Computed values

Q: What does PET-OMAD-S+D3(BJ) (machine-learned potential) give for fluorite-type strontium dichloride?
A: The Voigt–Reuss–Hill shear modulus is 16.23 GPa, the VRH-averaged elastic modulus E is 43.12 GPa, the elastic modulus C$_{11}$ is 78.83 GPa, the elastic modulus C$_{12}$ is 23.51 GPa, the elastic modulus C$_{44}$ is 11.18 GPa and the Poisson's ratio (Voigt–Reuss–Hill average) is 0.329.
As measured, SrCl2 (Fm-3m) has a shear modulus of 14.34 GPa (fluorite, 300 K, Hill average of single-crystal constants, pulse ultrasonic elastic constants), a C11 of 70.2 GPa (195 K, ultrasonic pulse echo), a C12 of 16.4 GPa, a C44 of 9.72 GPa (195 K, ultrasonic pulse echo) and a Poisson's ratio of 0.292.

Q: What does DFT-r2SCAN give for BeBF$_5$ (P31c, trigonal) (remark: without LO-TO splitting)?
A: The highest Γ-point phonon frequency is 1391 cm-1.

Task: estimate the r2SCAN+U result for rutile-type vanadium difluoride.
Answer: magnetic moment 0.00 μB/atom

Task: estimate the PET-OMAD-S (machine-learned potential) result for YPb3 (Pm-3m).
Answer: atomic volume 27.8 Å³/atom
When YPb3 (Pm-3m) is measured, the volume is 27.89 Å³/atom (diffraction).

Q: What does DFT-r2SCAN give for MoPbRa$_2$O$_6$ (I4/m, tetragonal)?
A: The density ρ is 8.51 g/cm3, the E$_{compound}$ − E$_{competing}$ phases is 62 meV atom⁻¹ and the atomization energy per atom is 5.22 eV atom⁻¹.

Q: What does DFT-PBE give for CsCl-type caesium bromide (Pm-3m, cubic) (at 4 GPa) (remark: without LO-TO splitting)?
A: The highest Γ-point phonon frequency is 95 cm-1.
As measured, CsBr (Pm-3m) at ambient pressure has a highest zone-centre phonon of 76.39 cm⁻¹ (measured phonon dispersion).

Q: What does DFT-r2SCAN give for Gd3Nb2N6 (I4/mmm)?
A: The density ρ is 7.99 g/cm3, the atomization energy per atom is 6.37 eV atom⁻¹ and the Fermi-level density of states is 0.13 per eV per atom.

Q: What does PBEsol+D3 give for an isolated sheet of Ce$_2$TeI$_2$?
A: The WF is 3.82 eV.

Task: estimate the PET-OMAD-S (machine-learned potential) result for carborundum (SiC) (P3m1, trigonal) (-2% uniaxial strain along [1-100]).
Answer: energy relative to the unstrained structure 5.589 meV atom⁻¹ and uniaxial tensile stress (negative in compression) -8.360 GPa

Q: What does r2SCAN+D4 give for tetragonal bismuthyl iodide (P4/nmm, tetragonal)?
A: The density ρ is 7.83 g/cm3 and the E$_{compound}$ − E$_{competing}$ phases is -35 meV atom⁻¹.
As measured, it has a density of 7.92 g/cm³ (tetragonal, 298 K).

Q: What does PBE+D3(BJ) give for an isolated sheet of 24H-cadmium(II) iodide (3 layers)?
A: The cleaving energy is 0.22 J m-2.

Q: What does r2SCAN+SOC give for MoTaN$_2$ (Pmm2, orthorhombic)?
A: The formation enthalpy is -0.87 eV atom⁻¹.

Task: estimate the r2SCAN+D4 result for mercuric bromoiodide (HgIBr) (Cmc2$_1$, orthorhombic).
Answer: formation enthalpy -0.45 eV atom⁻¹

Q: What does r2SCAN+U give for NiRb$_3$Cl$_5$ (P6$_3$/mcm, hexagonal) (remark: the magnetic order is undecided)?
A: The maximum local moment m$_{max}$ is 1.70 μ_B, the saturation magnetization is 0.09 T and the energetic preference for ferromagnetism over the lowest-lying alternative ordering is 0.0 meV per magnetic atom.

Task: estimate the DFT-PBE result for V$_5$P$_4$Br$_4$ (Cm, monoclinic) (+1% biaxial strain in the (001) plane).
Answer: theoretical energy gap 0.00 eV

Q: What does DFT-r2SCAN give for Al$_3$In$_2$P$_4$As (R3m, rhombohedral) (on the lattice of Ga2Al3P4As)?
A: The static dielectric constant ε$_0$ is 10.1.